First-principles data

compound, space group, experimental value, theory, remark, result
a-Ta17.8Al8.1La4.2Si2.3O67.6, -, -, r2SCAN+rVV10, a learned potential made the glass, vibrational entropy at 300 K 2.30 k_B per atom; zero-point energy 76.1 meV/atom
Ca3IrIn3Sn2, P-62m, -, r2SCAN, -, energy above hull 30 meV/atom; cohesive energy 3.62 eV/atom; states at Fermi level 0.68 per eV per atom; unenhanced Sommerfeld coefficient 14.31 mJ/(mol K²); density 6.59 g/cm³; formation energy with spin-orbit coupling -0.604 eV/atom
manganese germanide (MnGe), "P6_3/mmc, no. 194", MnGe (P213): Sommerfeld coefficient 16 mJ/(mol K²), r2SCAN, -, energy above hull 30 meV/atom; cohesive energy 3.68 eV/atom; states at Fermi level 0.27 per eV per atom; unenhanced Sommerfeld coefficient 1.26 mJ/(mol K²); density 6.51 g/cm³
MnPd6Cu2 intermetallic, "C2/m, no. 12", -, r2SCAN, -, energy above hull 24 meV/atom; cohesive energy 4.16 eV/atom; states at Fermi level 0.59 per eV per atom; unenhanced Sommerfeld coefficient 12.42 mJ/(mol K²); density 10.67 g/cm³
La2Pt6SiSb, Pmmn, -, r2SCAN, -, energy above hull 57 meV/atom; cohesive energy 5.95 eV/atom; states at Fermi level 0.36 per eV per atom; unenhanced Sommerfeld coefficient 8.4 mJ/(mol K²); density 12.7 g/cm³; formation energy with spin-orbit coupling -1.001 eV/atom
LaAg6Al2 intermetallic, "P4/mmm, no. 123", -, r2SCAN, -, energy above hull 39 meV/atom; cohesive energy 3.35 eV/atom; states at Fermi level 0.39 per eV per atom; unenhanced Sommerfeld coefficient 8.28 mJ/(mol K²); density 7.87 g/cm³
SrEr2S4, Pnma, -, r2SCAN, -, isochoric heat capacity (50 K) 49.0 J/(mol K); isochoric heat capacity (100 K) 105.0 J/(mol K); isochoric heat capacity (200 K) 149.8 J/(mol K); isochoric heat capacity (298 K) 162.4 J/(mol K); isochoric heat capacity (600 K) 171.5 J/(mol K); isochoric heat capacity (1000 K) 173.6 J/(mol K)
nickel rhodium sulfide (Ni8RhS8), "Fm-3m, no. 225", -, r2SCAN, -, energy above hull 0.0 meV/atom; cohesive energy 4.39 eV/atom; states at Fermi level 0.74 per eV per atom; unenhanced Sommerfeld coefficient 29.8 mJ/(mol K²); density 5.51 g/cm³
samarium ruthenium germanide (SmRuGe), "P4/nmm, no. 129", -, PBEsol+DMFT, -, electronic heat capacity coefficient γ 5.334 mJ/(mol K²)
Y2CoIn8 intermetallic, "P4/mmm, no. 123", -, r2SCAN, -, isochoric heat capacity (50 K) 129 J/(mol K); isochoric heat capacity (100 K) 218 J/(mol K); isochoric heat capacity (200 K) 257 J/(mol K); isochoric heat capacity (298 K) 266 J/(mol K); isochoric heat capacity (600 K) 273 J/(mol K); isochoric heat capacity (1000 K) 274 J/(mol K)
Ba2MgZnSb4, I-4m2, -, r2SCAN+rVV10, -, energy above hull 4 meV/atom; cohesive energy 3.23 eV/atom; states at Fermi level 0.12 per eV per atom; unenhanced Sommerfeld coefficient 2.32 mJ/(mol K²); density 5.74 g/cm³; formation energy with spin-orbit coupling -0.845 eV/atom
lutetium uranium copper silicide (LuUCu4Si4), "P4/mmm, no. 123", -, r2SCAN, -, energy above hull 0.0 meV/atom; cohesive energy 4.91 eV/atom; states at Fermi level 0.31 per eV per atom; unenhanced Sommerfeld coefficient 7.4 mJ/(mol K²); density 8.39 g/cm³; formation energy with spin-orbit coupling -0.506 eV/atom
Y3Pd2Sn3, P-62m, -, r2SCAN, -, energy above hull 77 meV/atom; cohesive energy 4.67 eV/atom; states at Fermi level 0.46 per eV per atom; unenhanced Sommerfeld coefficient 8.80 mJ/(mol K²); density 7.38 g/cm³; formation energy with spin-orbit coupling -0.877 eV/atom
vanadium rhodium carbide (V2RhC), "R-3m, no. 166", -, PBEsol+DMFT, -, electronic heat capacity coefficient γ 10.668 mJ/(mol K²)
Ti3NiBi intermetallic, "P2_1/m, no. 11", -, r2SCAN, -, energy above hull 69 meV/atom; cohesive energy 4.45 eV/atom; states at Fermi level 0.56 per eV per atom; unenhanced Sommerfeld coefficient 6.65 mJ/(mol K²); density 7.60 g/cm³; formation energy with spin-orbit coupling -0.236 eV/atom
AlB3P2Sb2, "Cmm2, no. 35", -, PBEsol, -, lowest optical phonon at the zone centre (negative if imaginary) 97.09 cm⁻¹; heat capacity at constant pressure at 300 K 153.12 J/(mol K); entropy at 298.15 K 152.64 J/(mol K)